We ran GGA-PBEsol on hexagonal gallium ferrite [P6_3/mmc] (up-up-down-down magnetic structure) and found that its largest spin moment on one atom is 4.059 μB and its energy relative to the parallel start is -3.243 meV per Fe atom. As measured, FeGaO3 (Pna21) has an ordered moment of 4.5 μB (for Fe, Fe2 site). When Hf2NbPt [P4/mmm] is calculated with r²SCAN, the colour CIELAB (L*) is 81, the colour CIELAB (a*) is -1, the colour CIELAB (b*) is 4 and the colour CIELAB (C*) is 4. We ran HSE on the (10-10) surface of hexagonal LaCu3Ge2 [P6_3/mmc] (3.5 Å slab) (remark: doubtful) and found that its density of states within about 0.2 eV of the Fermi level is 0.343 states/eV per atom. We ran r²SCAN on TaPt9In2 [P4/mmm] and found that its permittivity at 633 nm (ε1) is 11 and its permittivity at 633 nm (ε2) is 39. We ran r²SCAN on orthorhombic Ga4CO4 [Cmc2_1] and found that its rms displacement along one axis at 0 K (Ga) is 0.037 Å, its rms displacement along one axis at 0 K (C) is 0.050 Å and its rms displacement along one axis at 0 K (O) is 0.057 Å. We ran r²SCAN on V4N3 [I4/mmm] and found that its density is 6.16 g/cm³, its energy above competing phases is 93 meV/atom, its cohesive energy is 5.87 eV/atom and its states at Fermi level is 0.54 per eV per atom. We ran r²SCAN-L on monoclinic ZrVSe4 [C2/m] (remark: doubtful: it includes the strain energy of another functional's geometry) and found that its formation energy is -1.10 eV per atom. We ran r²SCAN on tetragonal Ga2SiSe [I-42d] (absolute temperature 300 K) and found that its cubic forces at classical thermal displacements percent of harmonic is 17, its four phonon percent of heat carrying phonons scattering is 9 and its tunnelling percent of conductivity is 1. We ran r²SCAN on monoclinic LiEu2Fe2N3 [C2/c] and found that its electrons per atom (filled shells, N 2p) is 4.2 and its band centre from the Fermi level (filled shells, N 2p) is -4.29 eV. We ran r²SCAN on LiScGaZr2N5 [P3m1] and found that its density is 5.29 g/cm³, its energy above competing phases is 76 meV/atom and its cohesive energy is 5.89 eV/atom. When CsNO2 [P3121] is calculated with r²SCAN shifted to the HSE06 gap, the refractive index at 589 nm (across c) is 1.57 and the refractive index at 589 nm (along c) is 1.70. We ran r²SCAN with HSE06 band edges on dysprosium at the magnesium position in orthorhombic Mg3MoN4 [Pmn2_1] (Wyckoff position 2a at (0, 0.16, 0), chemical potentials set by the host's decomposition phases) (remark: further charges may be stable) and found that its formation energy with Fermi level at valence band top (charge +1) is -1.57 eV and its formation energy with Fermi level at valence band top (charge 0) is 1.57 eV. We ran r²SCAN on cubic GdV2Al20 [Fd-3m] and found that its elastic constant (C11) is 179 GPa, its elastic constant (C12) is 62.3 GPa and its elastic constant (C44) is 71.0 GPa. We ran r²SCAN on SrNi5P2 [Immm] (remark: metallic, and in good metals electrons carry most of the heat) and found that its bulk over shear modulus is 1.97, its longitudinal sound speed is 5.51 km/s, its transverse sound speed is 3.03 km/s, its mean sound speed is 3.38 km/s, its Debye temperature is 421 K and its minimum lattice thermal conductivity is 1.1 W/(m K). When the (100) surface of Ta7Nb [I4/mmm] (9.3 Å film) is calculated with MACE-MPA-0 (machine-learned potential), the surface energy is 2.18 J/m². We ran r²SCAN+rVV10 with HSE06 band edges on cubic ThN(100) on cubic ZnS(110) (remark: this method failed a lab check: a barrier's change between two metals on one substrate) and found that its electron barrier is 1.21 eV and its hole barrier is 2.20 eV. When monoclinic AgZn5Al4 [C2/m] is calculated with r²SCAN, the resistivity times mean free path along worst axis is 10.0 ×10⁻¹⁶ Ω m². When the (010) surface of orthorhombic Ce2NCl3 [Ibam] (top layer Cl, then Ce, from the bulk band edges) is calculated with r²SCAN+U, the surface ionization energy is 5.12 eV. When interstitial Mg in KMgP3O9 [P-6c2] (in the growth that favours it most) is calculated with r²SCAN with HSE06 band edges (remark: further charges may be stable), the formation energy with Fermi level in mid gap is 2.89 eV. We ran the RPA on the volume (on r²SCAN's orbitals) on C15 YFe2 [Fd-3m] and found that its volume by the RPA is 16.67 Å³ per atom. When tetragonal beryllium diphosphide [P4_12_12] is calculated with r²SCAN, the shear modulus is 65.9 GPa, the Young's modulus is 158 GPa, the Poisson ratio is 0.20, the density is 2.39 g/cm³, the hydrostatic bulk modulus is 87.3 GPa and the universal anisotropy index is 0.21. Experimentally, BeP2 (phase not stated) has a density of 2.49 g/cm³. When trigonal NiTeS [P3m1] is calculated with r²SCAN+rVV10, the states at Fermi level with spin-orbit coupling is 0.40 per eV per atom. When 3R-copper indium oxide (-1.5% uniaxial strain parallel to [1-100]) is calculated with r²SCAN, the lowest optical phonon at the zone centre (negative if imaginary) is 122.2 cm⁻¹. When tetragonal Cu2GaSi [P4/mmm] is calculated with PET-OMat-S (machine-learned potential), the formation energy is 0.08 eV per atom.